Simulation summary

## KAl2Br7 (P21/c, No. 14)
r2SCAN+rVV10 results
n(K 3p) per atom summed over filled states: 6.0
barycentre of the filled part of the K 3p band referenced to the valence band edge Ev: -11.93 eV
n(Al 3p) per atom summed over filled states: 1.5
n(Br 4p) per atom summed over filled states: 5.4
barycentre of the filled part of the Br 4p band referenced to the valence band edge Ev: -1.41 eV

## Ta4WRu (P4/mmm, No. 123)
DFT (r2SCAN) results
minimum Ta–Ru interatomic distance: 2.76 Å
minimum Ta–W interatomic distance: 2.77 Å

## melt-quenched amorphous HfAlOx (Hf:Al = 92:8)
r2SCAN+rVV10 results
remark: a learned potential made the glass; this method failed its lab check; its conductivities tend to be low
kAF (T = 100 K): 0.397 W/(m K)
kAF (T = 150 K): 0.553 W/(m K)
kAF (T = 200 K): 0.676 W/(m K)
kAF (T = 250 K): 0.768 W/(m K)
kAF (T = 400 K): 0.919 W/(m K)
kAF (T = 500 K): 0.966 W/(m K)

## CrNbVO6 (P42nm, No. 102)
r2SCAN+U and HSE06 results
remark: has imaginary modes
electronic contribution to the dielectric constant: 6.32
index of refraction (n): 2.51
double refraction: 0.088
reflectance in the transparent region below the gap: 0.186
electronic part of the polarisability (αel): 14.4 Å³ per formula unit
max. polar LO freq.: 826 cm^-1

## Ga-1212 Sr2EuCu2GaO7
DFT (r2SCAN) results
remark: may be too low, without LO-TO splitting
maximum phonon frequency: 686 cm^-1

## thallium oxyfluoride (TlOF) (Pnma, No. 62)
DFT (r2SCAN) results
energy above the convex hull: 0.0 meV/atom
cohesive energy: 3.33 eV/atom
mass per unit volume: 9.86 g/cm3
SOC-corrected formation energy: -1.357 eV/atom
experimental value: TlOF (cubic, I213): density 9.9 g/cm³

## hafnium oxide (HfO2) (Pca21, No. 29)
DFT (r2SCAN) results
modulus of elasticity in shear: 119 GPa
Young's modulus of elasticity: 302 GPa
experimental value: HfO2 (P21/c): shear modulus 109.2 GPa (powder, sonic resonance at room temperature); HfO2 (monoclinic, P21/c): Young's modulus 240 GPa (298 K)

## SrMnIrP2 (I-4m2, No. 119)
DFT (PBEsol) results
lowest ω_opt(Γ) (< 0 if imaginary): 102.8 cm^-1